DFT results

Ra2NbMoO6 in Fm-3m
functional: r2SCAN+U
largest spin moment within a sphere: 1.71 μB

Hf$_2$FeGa$_3$ intermetallic in P6$_3$/mmc
functional: r2SCAN
largest spin moment within a sphere: 2.49 μB
best other order less best altermagnet: -63 meV per magnetic atom

NbVMn in Imma
functional: r2SCAN
largest spin moment within a sphere: 2.16 μB
best other order less best altermagnet: -156 meV per magnetic atom

Zr$_2$CoRh intermetallic in P2$_1$/m
functional: r2SCAN
largest spin moment within a sphere: 0.85 μB

CuZnF4 in C2/c
functional: r2SCAN+U
largest spin moment within a sphere: 0.80 μB
best other order less best altermagnet: -1.2 meV per magnetic atom

ruthenium chromium silicide Ru$_2$CrSi in P4/mmm
functional: r2SCAN
largest spin moment within a sphere: 2.49 μB

TiZn in P4/mmm
functional: r2SCAN
largest spin moment within a sphere: 0.76 μB

ScMo$_2$Mn$_9$ intermetallic in C2
functional: r2SCAN
largest spin moment within a sphere: 3.38 μB

zinc nickel tungsten oxide ZnNi$_2$WO$_6$ in R3
functional: r2SCAN+U
largest spin moment within a sphere: 1.68 μB

manganese chromium telluride MnCrTe$_4$ in P2/m
functional: r2SCAN+rVV10
largest spin moment within a sphere: 3.58 μB

Ti$_3$Zn$_5$ intermetallic in Cmmm
functional: r2SCAN
largest spin moment within a sphere: 0.82 μB

V$_6$FePt intermetallic in Pm$\bar{3}$
functional: r2SCAN
largest spin moment within a sphere: 2.04 μB

strontium niobium tungsten oxide Sr$_2$NbWO$_6$ in Fm$\bar{3}$m
functional: r2SCAN+U
largest spin moment within a sphere: 1.24 μB

MnRh$_7$ intermetallic in Fm$\bar{3}$m
functional: r2SCAN
largest spin moment within a sphere: 3.84 μB

Ag2NpI6 in R3
functional: r2SCAN+rVV10
largest spin moment within a sphere: 3.19 μB

Co$_3$NiGa$_4$ intermetallic in P4/mmm
functional: r2SCAN
largest spin moment within a sphere: 0.89 μB

Co2Rh3Pt2 in Cmmm
functional: r2SCAN
largest spin moment within a sphere: 2.27 μB

potassium iron fluoride K$_2$FeF$_5$ in C2/m
functional: r2SCAN+U
largest spin moment within a sphere: 4.03 μB
experiment: K2FeF5 (Pna21): ordered moment 3 μB (for Fe, extrapolated to 0 K)

Pu$_2$Cl$_2$F$_3$ in C2/m
functional: r2SCAN+U
largest spin moment within a sphere: 4.79 μB

thallium cobalt chloride Tl$_3$CoCl$_5$ in I4/mcm
functional: r2SCAN+U+rVV10
largest spin moment within a sphere: 2.57 μB

CaMnBi$_2$ intermetallic in P4/nmm
functional: r2SCAN+rVV10
largest spin moment within a sphere: 4.23 μB
experiment: ordered moment 3.68 μB (single crystal, for Mn, 50 K, single-crystal neutron diffraction)

RaCrAs$_2$O$_8$ in C2/m
functional: r2SCAN+U
largest spin moment within a sphere: 1.73 μB

Hf$_2$VZn intermetallic in P4/mmm
functional: r2SCAN
largest spin moment within a sphere: 2.26 μB

BiMnO$_5$As in P$\bar{1}$
functional: r2SCAN+U
largest spin moment within a sphere: 4.22 μB